{"formula": "Cd2ZnSe2S", "sg": "Cmc21", "case": "Li on Cd's site, in the growth that favours it most", "xc": "r2SCAN+rVV10 with HSE06 band edges", "remark": "further charges may be stable", "formation energy with Fermi level in mid gap [eV]": 0.18}
{"formula": "α-quartz silica", "sg": "P3_221, No. 154", "xc": "SCAN+rVV10", "volume [Å³/atom]": 12.3, "experiment": "volume = 12.55 Å³/atom (diffraction)"}
{"formula": "AlVF6", "sg": "R-3, No. 148", "xc": "r2SCAN+U", "elastic constant (C15) [GPa]": -7.6}
{"formula": "Y3Mn2C6", "sg": "P6_3/m, No. 176", "xc": "DFT (r2SCAN)", "magnetisation [T]": 0.24, "spin polarisation at Fermi level [%]": 0.0}
{"formula": "Zr3GeO8", "sg": "I-42m, No. 121", "case": "no spin", "xc": "DFT (r2SCAN)", "volume [Å³/atom]": 11.0, "experiment": "Zr3GeO8 (I-42m): volume = 10.91 Å³/atom (diffraction)"}
{"formula": "C17H16O2S", "sg": "P-1", "xc": "r2SCAN+rVV10", "mean Bader basin volume (C) [Å³]": 10.7, "mean Bader basin volume (H) [Å³]": 6.5, "mean Bader basin volume (O) [Å³]": 18.2, "mean Bader basin volume (S) [Å³]": 6.9}
{"formula": "Y5BTe4", "sg": "I4/m, No. 87", "xc": "r2SCAN+rVV10", "shear modulus [GPa]": 39, "Young's modulus [GPa]": 97}
{"formula": "GaAlO3", "sg": "R32, No. 155", "case": "Al-site vacancy (VAl)", "xc": "hybrid DFT (HSE06)", "zero phonon line (electron capture at charge -2) [eV]": 4.01, "relaxation energy (electron capture at charge -2) [eV]": 1.39, "mean phonon energy (electron capture at charge -2) [meV]": 67, "lower bound on the Huang Rhys factor (electron capture at charge -2)": 20.7, "classical barrier to nonradiative capture (electron capture at charge -2) [eV]": 1.24, "emission peak if radiative (electron capture at charge -2) [eV]": 2.62}
{"formula": "Sc2S3 (scandium(III) sulfide)", "sg": "Fddd, No. 70", "xc": "AMSET without the carriers' screening of phonons (r2SCAN's bands fitted to HSE06's, with spin-orbit coupling)", "mobility of holes at 600 K by AMSET [cm²/(V s)]": 9, "peak power factor with holes at 600 K by AMSET [μW/(cm K²)]": 7.4, "Seebeck coefficient with 10¹⁹ holes per cm³ at 600 K by AMSET [μV/K]": 394, "peak figure of merit with holes at 600 K for an assumed lattice": 0.32, "mobility of holes at 600 K by AMSET along the second-best axis [cm²/(V s)]": 9, "rate at which polar phonons scatter holes in the pure crystal at 600 K [per ps]": 216.9}
{"formula": "film of RuAl(100) on InSe(0001) [P6_3/mmc]", "xc": "r2SCAN+rVV10", "remark": "this method failed a lab check: work of separation", "work of separation [J/m²]": 1.85}
{"formula": "Ba2In2O5 (barium indate)", "sg": "Pmm2, No. 25", "xc": "DFT (r2SCAN)", "elastic constant (C44) [GPa]": 42.8, "elastic constant (C55) [GPa]": 53.2, "elastic constant (C66) [GPa]": 59.2}
{"formula": "CaAl2Ge2", "sg": "P6_3/mmc, No. 194", "xc": "DFT (r2SCAN)", "field gradient Vzz (Ca) [×10²¹ V/m²]": -1.06, "field gradient's asymmetry (Ca)": 0.00, "quadrupole coupling size (Ca) [MHz]": 1.04, "highest NQR line (Ca) [MHz]": 0.223, "field gradient Vzz (Al) [×10²¹ V/m²]": 0.14, "field gradient's asymmetry (Al)": 0.00}
{"formula": "rocksalt europium selenide", "xc": "LAK", "elastic constant C33 [GPa]": 106, "elastic constant C44 [GPa]": 24.1, "elastic constant C66 [GPa]": 24.1, "experiment": "C44 = 22.8 GPa (NaCl type, single crystal)"}
{"formula": "ZrAu8", "sg": "I4/mmm", "xc": "DFT (r2SCAN)", "absorption of a small sphere in water (400 to 700 nm) [μm²/μm³]": 16, "absorption of a small sphere in water (700 to 1350 nm) [μm²/μm³]": 4.7}
{"formula": "Ba2CoKN", "sg": "P4/mmm", "xc": "DFT (PBEsol)", "density of states within about 0.2 eV of the Fermi level [states/eV per atom]": 0.722, "elastic constant C11 [GPa]": 58.89, "elastic constant C12 [GPa]": 8.28, "elastic constant C13 [GPa]": 17.70, "elastic constant C33 [GPa]": 169.5, "elastic constant C44 [GPa]": 17.65}
{"formula": "orthorhombic samarium manganite", "xc": "hybrid DFT (HSE06)", "remark": "4f levels left out", "calculated band gap [eV]": 1.73}